First-principles data

SCAN run on rhombohedral nickel(II) carbonate in R3̄c, No. 167, uniaxially strained by +1% along [11̄00] (remark: not the ground state) finished: largest single-site spin moment (m_max) = 1.718 μB [measured: NiCO3 (R-3c): ordered moment = 1.9 μB (for Ni, at 4.5 K, by neutron diffraction, on a powder)]